DFT results

Q: What does r2SCAN+rVV10 with HSE06 band edges give for a Si dopant on an Al site in AlGePSr2 (space group #11)?
A: The N_unpaired (q = +1) is 0.00 and the N_unpaired (q = 0) is 1.

Task: estimate the r2SCAN meta-GGA result for HfSiS (space group P4/nmm).
Answer: calculated E_gap 0.0 eV
In experiments on it, the band gap is 0 eV (PbFCl-type tetragonal, metallic, no gap).

Q: What does MS-B86bl give for MgIn2SnO6 (space group R3)?
A: The calculated widest band gap in the vicinity of the Fermi level is 2.154 eV and the calculated E_LUMO − E_HOMO is 2.154 eV.

Task: estimate the r2SCAN shifted to the HSE06 gap result for RbSO3F (space group Pnma).
Answer: long-wavelength refractive index 1.49, electronic contribution to the dielectric constant 2.23, refractive index at 589 nm 1.50, Δn(λ → ∞) 0.020, optical anisotropy Δn (589 nm) 0.021 and Abbe value 88

Task: estimate the r2SCAN meta-GGA result for K2Mo6O24SrTh2 (space group #2).
Answer: mean Bader effective charge QB of K 0.88 e, mean Bader effective charge QB of Sr 1.71 e, mean Bader effective charge QB of Th 2.91 e, mean Bader effective charge QB of Mo 2.82 e and mean Bader effective charge QB of O -1.09 e

Q: What does MACE-MPA-0 (machine-learned potential) give for Hf3ZrC (space group Pm-3m)?
A: The minimum optical phonon frequency ω_min at the Γ point (imaginary modes negative) is 68.65 cm^-1.

Q: What does r2SCAN meta-GGA give for Mn2P (space group P4/nmm) (remark: not the ground state)?
A: The minimum optical phonon frequency ω_min at the Γ point (imaginary modes negative) is 97.25 cm^-1.

Task: estimate the r2SCAN+rVV10 result for KSrYCl6 (potassium strontium yttrium chloride) (space group #163).
Answer: valence-band separation Ev1 − Ev2 0.00 eV

Q: What does r2SCAN meta-GGA give for Zr2CuSi4 (zirconium copper silicide) (space group #63) (remark: metallic, and in good metals electrons carry most of the heat)?
A: The electronic heat conductivity λe at 300 K by the Wiedemann–Franz–Lorenz law is 28 W m⁻¹ K⁻¹, the B/G is 1.37, the longitudinal acoustic velocity is 7.07 km s⁻¹, the speed of sound (transverse waves) is 4.30 km s⁻¹, the mean sound speed is 4.75 km s⁻¹, the θD is 561 K and the κL,min is 1.4 W m⁻¹ K⁻¹.

Task: estimate the r2SCAN meta-GGA result for LiMn8Al3B8 (lithium manganese aluminum boride) (space group #10).
Answer: average volume per atom 10 Å³ per atom

Task: estimate the r2SCAN meta-GGA result for intermetallic CoPt4Be (space group #123).
Answer: shortest Pt–Be bond length 2.41 Å and shortest Co–Pt bond length 2.62 Å

Task: estimate the r2SCAN meta-GGA result for intermetallic Na5TlSn3 (space group #14).
Answer: number of 6s electrons per thallium atom in filled states 1.7, occupied Tl 6s band centre relative to the VBM -5.73 eV, number of 6p electrons per thallium atom in filled states 2.2, occupied Tl 6p band centre relative to the VBM -1.55 eV, number of 5s electrons per tin atom in filled states 1.6 and occupied Sn 5s band centre relative to the VBM -6.63 eV

Task: estimate the r2SCAN meta-GGA result for intermetallic Mn3Ga (space group #99).
Answer: zz component of the Ga electric-field-gradient tensor in its principal axis system 0.90 ×10²¹ V/m², asymmetry parameter of the electric field gradient at Ga 0.00, absolute value of eQV_zz/h at the gallium nucleus 3.73 MHz and frequency of the uppermost Ga NQR line 1.87 MHz

Task: estimate the HSE06 hybrid DFT result for intermetallic BaSrAuBi (space group #216).
Answer: minimum optical phonon frequency ω_min at the Γ point (imaginary modes negative) 36.78 cm^-1

Q: What does r2SCAN meta-GGA give for YCu2S3 (yttrium copper sulfide) (space group #12)?
A: The mean Bader effective charge QB of Y is 1.99 e, the mean Bader effective charge QB of Cu is 0.55 e and the mean Bader effective charge QB of S is -1.03 e.

Task: estimate the r2SCAN+rVV10 result for BiGeTe3 (space group #148).
Answer: magnetization M 0.0 μB per atom